Calculated properties

Crystal, Space group, System, expt., Theory, Result
trigonal cesium tantalum oxide Cs2Ta4O11, P3m1, -, -, r²SCAN, density 7.62 g/cm³; cohesive energy 6.71 eV/atom
rock-salt MgO, -, under 3 GPa pressure, -, r²SCAN+D4, hole mass (harmonic mean over directions) 0.897 m_e
monoclinic nickel oxide Ni5O6, C2/m, -, -, r²SCAN+U, density 5.76 g/cm³
tetragonal sodium chloride NaCl, I4/mmm, -, "NaCl (Fm-3m): cohesive energy = 153 kcal/mol (six-coordinate structure); NaCl (rock salt, Fm-3m): density = 2.165 g/cm³", r²SCAN, density 1.43 g/cm³; energy above competing phases 75 meV/atom; cohesive energy 3.21 eV/atom
cotunnite-type SnCl2, Pnma, -, -, the Bethe-Salpeter equation (on r²SCAN's bands), binding energy of the lowest singlet exciton by the Bethe-Salpeter equation 0.334 eV; height of the first bright exciton above the lowest singlet 0.000 meV; total oscillator strength of the first bright exciton 0.29 per nm³; best-polarised oscillator strength of the first bright exciton 0.9 per nm³; height of the lowest singlet exciton above the lowest triplet 276.0 meV
orthorhombic F2 Ge1, P212121, -, -, r²SCAN+rVV10, theoretical band gap 4.43 eV
tetragonal gallium aluminum phosphide GaAlP2, P-4m2, -, -, PBEsol, lowest optical phonon at the zone centre (negative if imaginary) 116.9 cm⁻¹; mean lattice thermal conductivity at 300 K 46.07 W/(m K); lattice thermal conductivity across the c axis at 300 K 49.09 W/(m K); lattice thermal conductivity along the c axis at 300 K 40.03 W/(m K); mean lattice thermal conductivity at 300 K with a single isotope of each element 47.16 W/(m K)
tetragonal Sr-Cd compound SrCd4, I4/mmm, -, -, PBEsol, theoretical band gap 0.00 eV
monoclinic cesium tin oxide Cs2SnO2, P21/m, -, -, DD-r²SCANH with spin-orbit coupling, theoretical band gap 3.36 eV
MoSi2-type Ti2Pd, I4/mmm, -, -, MACE-MPA-0 (machine-learned potential), lowest optical phonon at the zone centre (negative if imaginary) 152.1 cm⁻¹
rhombohedral As1 Ba2 I1, R-3m, -, -, r²SCAN+rVV10, mean electron effective mass 0.44 electron masses
tetragonal Cr1 H1 O2 Sr1, P42/mmc, "double counting: following, kelvin: 600", -, "PBEsol+DMFT at 600 K, paramagnetic", paramagnet's gap by DMFT 0.5 eV; paramagnet's largest lasting local moment along one axis by DMFT 2.9 μB; largest instantaneous local moment along one axis by DMFT 3.11 μB
P21/c clinopyroxene LiScSi2O6, -, -, -, r²SCAN, density 3.08 g/cm³; energy above competing phases -5 meV/atom; cohesive energy 6.37 eV/atom
trigonal C2 Hf1 Si1, P3m1, -, -, PBEsol, lowest optical phonon at the zone centre (negative if imaginary) 161.0 cm⁻¹; mean electronic relative permittivity 11.92; long-wavelength refractive index (mean over directions) 3.452
fluorite-type PtGa2, Fm-3m, -, superconducting temperature = 1.8 K (CaF2 type), isotropic Eliashberg theory in PBEsol, superconducting temperature by isotropic Eliashberg theory 1.9 K
trigonal As2 Hg1 O6 (10-12) surface, P-31m, against: water, -, "HSE06, with the vacuum from r²SCAN", surface ionisation energy by HSE06 8.47 eV; surface electron affinity by HSE06 5.76 eV
rock-salt TiC, Fm-3m, -, "Poisson's ratio = 0.182 (rock salt), longitudinal speed of sound = 10.03 km/s (298 K), transverse speed of sound = 6.1 km/s (ceramic, 96% dense, pulse-echo ultrasonic), Debye temperature = 935 K (300 K)", PET-OMAD-S (machine-learned potential), Poisson's ratio (Hill average) 0.261; longitudinal speed of sound in a polycrystal 9.839 km/s; transverse speed of sound in a polycrystal 5.593 km/s; elastic Debye temperature 862.4 K
CaMg4Hg, Cmmm, -, -, PBEsol, density 3.93 g/cm³; states at Fermi level 0.49 per eV per atom
orthorhombic thallium mercury bromide TlHgBr3, Pnma, -, -, HSE06, theoretical band gap 2.92 eV
rhombohedral Al1 As1 In1 Sb1, R3m, -, -, PBEsol, density of states at the Fermi level 0.025 states/eV per atom
triclinic F3 S1 Sb1 Sn1, P1, "gap: HSE06, wavelength: 589, thickness: 500", -, "r²SCAN with spin-orbit coupling, by independent particles and with the shift to HSE06's gap, at 589 nm", "refractive index at 589 nm, if that lies below the direct gap with spin-orbit coupling 2.17; birefringence at 589 nm, if that lies below the direct gap with spin-orbit coupling 0.225"
tetragonal Li2 Se4 Si1 Sn1, I-42m, -, -, r²SCAN+rVV10, volume 22.6 Å³ per atom
rhombohedral C1 Se3 Zn1, R-3c, -, -, r²SCAN, formation energy 0.19 eV per atom
tetragonal nickel platinum silicide Ni2PtSi, I4/mcm, -, -, PBEsol with the coupling to phonons, Sommerfeld coefficient γ 2.50 mJ/(mol K²)
cubic calcium nitride CaN8, Im-3m, -, -, r²SCAN, "highest vibration at Γ, without the longitudinal shift 2230 cm⁻¹; lowest optical vibration 83 cm⁻¹; root-mean-square frequency of the vibrations 825 cm⁻¹"
tetragonal calcium ruthenium germanide CaRu2Ge2, I4/mmm, -, -, LDA, volume 17.3 Å³ per atom
PbSiCSe, R3m, at 2 GPa, -, GLLB-SC, mean electron effective mass 0.37 electron masses
hexagonal titanium selenide TiSe, P-6m2, -, TiSe (P63/mmc): volume = 17.06 Å³/atom (diffraction), PBE, volume 17.3 Å³ per atom
cubic Cu, Fm-3m, -, electron–phonon coupling constant = 0.08 (femtosecond pump-probe reflectivity), PBEsol, electron-phonon coupling constant λ 0.118; electrons' mean free path at 300 K 40.32 nm
tetragonal zirconium indium nitride ZrInN2, P4/mmm, -, -, PBEsol, density 7.815 g/cm³; mean distance to the nearest neighbour 2.297 Å; mean distance from Zr to its 6 nearest neighbours 2.317 Å; mean distance from In to its 6 nearest neighbours 2.317 Å
hexagonal titanium niobium nitride TiNb2N3, P-6m2, -, -, PBEsol, "resistivity times mean free path, ρλ (in the basal plane) 14.32 10⁻¹⁶ Ω m²; resistivity times mean free path, ρλ (along c) 109.5 10⁻¹⁶ Ω m²; Poisson's ratio (Hill average) 0.237; longitudinal speed of sound in a polycrystal 8.855 km/s; transverse speed of sound in a polycrystal 5.199 km/s; elastic Debye temperature 789.0 K"
monoclinic Ba2 Br2 C1 N2, C2/m, -, -, r²SCAN, density 4.20 g/cm³; energy above competing phases -28 meV/atom; cohesive energy 5.08 eV/atom